crystal, space group, system, functional, remark, result, experimental value
orthorhombic PtPdB, #31, -, r2SCAN, -, E_hull 9 meV/atom; cohesive energy per atom 5.63 eV atom⁻¹; total DOS at the Fermi energy 0.22 per eV per atom; bare linear specific-heat coefficient γb 1.56 mJ/(mol K²); density 13.35 g/cm3; formation energy per atom including spin-orbit coupling -0.283 eV atom⁻¹, -
orthorhombic ZnCaS2, #31, -, "r2SCAN+rVV10, harmonic", -, "r²SCAN maximum phonon frequency ω_max 385 cm-1; vib. entropy (298 K, r2SCAN) 120.4 J/(mol K); frequency of the most unstable phonon mode from r2SCAN (negative, or 0 if all modes are stable) 0 cm-1; RMS displacement of Zn along one axis at 0 K (r2SCAN+rVV10) 0.0496 Å; average vibrational frequency of Zn (r2SCAN) 138 cm-1; mean force constant of Zn (r2SCAN) 96 N/m", -
orthorhombic Cu3Si, #44, -, r2SCAN, -, E_hull 62 meV/atom; cohesive energy per atom 4.10 eV atom⁻¹; total DOS at the Fermi energy 0.24 per eV per atom; bare linear specific-heat coefficient γb 2.28 mJ/(mol K²); density 7.78 g/cm3, -
cubic AlCo2Si, #225, -, r2SCAN, -, E_hull 0.0 meV/atom; cohesive energy per atom 4.95 eV atom⁻¹; total DOS at the Fermi energy 0.25 per eV per atom; bare linear specific-heat coefficient γb 2.32 mJ/(mol K²); density 6.65 g/cm3, -
trigonal ReNb2ZrS8, #156, -, PBEsol+DMFT, -, γel 19.88 mJ/(mol K²), -
rhombohedral NiRhBa2, #160, -, PBEsol+DMFT, -, γel 8.556 mJ/(mol K²), -
Li2CaGeO4, I-42m, -, r2SCAN, -, isochoric molar heat capacity at 50 K 15.2 J/(mol K); isochoric molar heat capacity at 100 K 50.4 J/(mol K); isochoric molar heat capacity at 200 K 111.2 J/(mol K); isochoric molar heat capacity at 298 K 146.4 J/(mol K); isochoric molar heat capacity at 600 K 182.4 J/(mol K); isochoric molar heat capacity at 1000 K 192.8 J/(mol K), -
tetragonal ScTe, #129, -, r2SCAN+rVV10, -, E_hull 59 meV/atom; cohesive energy per atom 4.66 eV atom⁻¹; total DOS at the Fermi energy 0.61 per eV per atom; bare linear specific-heat coefficient γb 2.88 mJ/(mol K²); density 5.71 g/cm3; formation energy per atom including spin-orbit coupling -1.294 eV atom⁻¹, "ScTe (hexagonal, P63/mmc): density 5.65 g/cm³ (298 K)"
orthorhombic FeC2, #59, -, PBEsol+DMFT, -, γel 8.349 mJ/(mol K²), -
tetragonal Sn3Ni4Sr2Sb, #115, -, r2SCAN, -, E_hull 100 meV/atom; cohesive energy per atom 3.88 eV atom⁻¹; total DOS at the Fermi energy 0.56 per eV per atom; bare linear specific-heat coefficient γb 13.1 mJ/(mol K²); density 7.10 g/cm3; formation energy per atom including spin-orbit coupling -0.428 eV atom⁻¹, -
amorphous Ge32Sb27Te41, -, -, r2SCAN+rVV10, a learned potential made the glass, vibrational entropy at 300 K 5.54 k_B per atom; ZPE 20.6 meV/atom, -
rhombohedral NiBiO3, #148, -, r2SCAN+U, -, E_hull 143 meV/atom; total DOS at the Fermi energy 0.27 per eV per atom; bare linear specific-heat coefficient γb 3.15 mJ/(mol K²); density 8.35 g/cm3; formation energy per atom including spin-orbit coupling -0.977 eV atom⁻¹, -
Fe0.74Co0.05Nb0.02Cu0.01B0.18 metallic glass, -, -, r2SCAN, a learned potential made the glass; some cells are partly ordered, vibrational entropy at 300 K 3.05 k_B per atom; ZPE 47.7 meV/atom, -
trigonal NiSe2, #164, (0001) plane strained biaxially by -1.2%, PBEsol+DMFT, -, γel 3.585 mJ/(mol K²), unstrained NiSe2 (Pa-3): Sommerfeld coefficient 8.49 mJ/(mol K²) (by heat capacity)
Ti4AuSiC2, P-6m2, -, r2SCAN, -, E_hull 47 meV/atom; cohesive energy per atom 6.06 eV atom⁻¹; total DOS at the Fermi energy 0.54 per eV per atom; bare linear specific-heat coefficient γb 10.16 mJ/(mol K²); density 6.85 g/cm3; formation energy per atom including spin-orbit coupling -0.810 eV atom⁻¹, -
orthorhombic Pt2Fe3Rh2Ir, #69, with the lattice vectors of IrRh2Fe3Co2, PBEsol+DMFT, -, γel 74.400 mJ/(mol K²), -
a-Nb0.55Hf0.45O2.275, -, -, r2SCAN+rVV10, a learned potential made the glass, vibrational entropy at 300 K 2.37 k_B per atom; ZPE 70.5 meV/atom, -
K6MgSi8, Pa-3, -, "a learned potential, harmonic, at constant volume, without any electrons' part, on a structure that the potential relaxed and DFT didn't", -, MLIP harmonic CV(298 K) 344 J/(mol K), -
hexagonal AlNi6Ta, #194, -, r2SCAN, -, E_hull 9 meV/atom; cohesive energy per atom 5.34 eV atom⁻¹; total DOS at the Fermi energy 0.15 per eV per atom; bare linear specific-heat coefficient γb 2.88 mJ/(mol K²); density 10.16 g/cm3; formation energy per atom including spin-orbit coupling -0.406 eV atom⁻¹, -
BaCaAu2In2, P-3m1, -, r2SCAN, -, E_hull 24 meV/atom; cohesive energy per atom 3.35 eV atom⁻¹; total DOS at the Fermi energy 0.79 per eV per atom; bare linear specific-heat coefficient γb 11.22 mJ/(mol K²); density 8.05 g/cm3; formation energy per atom including spin-orbit coupling -0.741 eV atom⁻¹, -
La2Pm3PuN6, C2/m, -, r2SCAN, 4f levels left out, E_hull 14 meV/atom; total DOS at the Fermi energy 0.31 per eV per atom; bare linear specific-heat coefficient γb 8.9 mJ/(mol K²); density 8.49 g/cm3; net magnetic moment excluding 4f moments 0.00 μB per formula unit, -
cubic K3SbS3, #198, -, r2SCAN+rVV10, -, vib. entropy (50 K) 39.9 J/(mol K); vib. entropy (100 K) 106.4 J/(mol K); vib. entropy (200 K) 203.7 J/(mol K); vib. entropy (298 K) 268.1 J/(mol K); vib. entropy (600 K) 386.4 J/(mol K); vib. entropy (1000 K) 474.6 J/(mol K), -
rhombohedral InAu5Ba, #166, -, r2SCAN, -, E_hull 9 meV/atom; cohesive energy per atom 3.56 eV atom⁻¹; total DOS at the Fermi energy 0.28 per eV per atom; bare linear specific-heat coefficient γb 4.62 mJ/(mol K²); density 13.34 g/cm3; formation energy per atom including spin-orbit coupling -0.476 eV atom⁻¹, -
orthorhombic TaBa2As3, #63, -, r2SCAN+rVV10, -, E_hull 0.0 meV/atom; cohesive energy per atom 4.77 eV atom⁻¹; total DOS at the Fermi energy 0.31 per eV per atom; bare linear specific-heat coefficient γb 4.44 mJ/(mol K²); density 6.67 g/cm3; formation energy per atom including spin-orbit coupling -1.108 eV atom⁻¹, -
orthorhombic FeY2C4, #72, -, r2SCAN, -, mean atomic volume Vat (T = 300 K) 13.02 Å³ per atom; density at 300 K 5.13 g/cm3; static-lattice bulk modulus 147 GPa; inverse compressibility at 0 K 143 GPa; inverse compressibility at 300 K 140 GPa; constant-pressure heat capacity at 300 K 126.7 J/(mol K), -
Sc2Ta3Ir5, P21/m, -, "PET-MAD, harmonic, at constant volume, on a structure that the potential relaxed and DFT didn't", -, MLIP harmonic CV(298 K) 238 J/(mol K), -
tetragonal ZnRh2Fe, #123, -, r2SCAN, -, E_hull 0.0 meV/atom; cohesive energy per atom 4.65 eV atom⁻¹; total DOS at the Fermi energy 0.22 per eV per atom; bare linear specific-heat coefficient γb 2.08 mJ/(mol K²); density 10.2 g/cm3, -
Ni2HfGa, Fm-3m, -, r2SCAN, -, vib. entropy (50 K) 16.4 J/(mol K); vib. entropy (100 K) 52.0 J/(mol K); vib. entropy (200 K) 108.8 J/(mol K); vib. entropy (298 K) 146.0 J/(mol K); vib. entropy (600 K) 214.0 J/(mol K); vib. entropy (1000 K) 264.8 J/(mol K), -
Zr0.54Ti0.24Ni0.22 metallic glass, -, -, r2SCAN, a learned potential made the glass, vibrational entropy at 300 K 4.43 k_B per atom; ZPE 27.4 meV/atom, -
orthorhombic TiGeTe3, #62, -, r2SCAN+rVV10, -, E_hull 45 meV/atom; cohesive energy per atom 3.78 eV atom⁻¹; total DOS at the Fermi energy 0.08 per eV per atom; bare linear specific-heat coefficient γb 0.95 mJ/(mol K²); density 5.73 g/cm3; formation energy per atom including spin-orbit coupling -0.477 eV atom⁻¹, -
KBrF4, I4/mcm, -, r2SCAN, -, vib. entropy (50 K) 25.8 J/(mol K); vib. entropy (100 K) 69.6 J/(mol K); vib. entropy (200 K) 140.4 J/(mol K); vib. entropy (298 K) 190.8 J/(mol K); vib. entropy (600 K) 288.6 J/(mol K); vib. entropy (1000 K) 363.6 J/(mol K), -
hexagonal Zr5Sb3S, #193, -, r2SCAN, -, vib. entropy (50 K) 31.5 J/(mol K); vib. entropy (100 K) 107.1 J/(mol K); vib. entropy (200 K) 229.5 J/(mol K); vib. entropy (298 K) 311.4 J/(mol K); vib. entropy (600 K) 463.5 J/(mol K); vib. entropy (1000 K) 577.8 J/(mol K), -